DFT results

Formula & Space group & System & Functional & Mean atomic volume [Å³/atom] & experimental value \\
\hline
AgCuZnSiTe4 & Pc & - & DFT-r2SCAN & 28.2 & - \\
TbCrSi & Pnma, no. 62 & - & DFT-r2SCAN & 19.7 & - \\
GaIn3P3Sb & Cm & - & r2SCAN+SOC & 26.4 & - \\
Cu$_2$ZnSiS$_2$Se$_2$ & Fmm2, no. 42 & -3% equibiaxial strain in (001) & DFT-HSE06 & 19.3 & - \\
MgAgGa & Immm, no. 71 & - & DFT-r2SCAN & 18.0 & - \\
Nb$_5$Ag & Cmmm, no. 65 & - & DFT-r2SCAN & 17.8 & - \\
MoIrGa & I4mm, no. 107 & - & DFT-r2SCAN & 14.5 & - \\
C$_3$H$_6$N$_{10}$O$_3$ & P1, no. 1 & pressure: 4 GPa & HSE06+D3(BJ) & 8.2 & C3H6N10O3 (P1) at ambient pressure: volume = 9.53 Å³/atom (296 K, diffraction) \\
GaAsO$_3$ & Cm, no. 8 & - & DFT-r2SCAN & 12.5 & - \\
CaPd$_4$As$_2$ & P4$_2$/mnm, no. 136 & - & DFT-r2SCAN & 17.3 & - \\
HfPtGa$_5$ & P4/mmm, no. 123 & - & DFT-r2SCAN & 17.2 & - \\
Mn(SO4)2 & C2/m & - & r2SCAN+U+rVV10 & 11.5 & - \\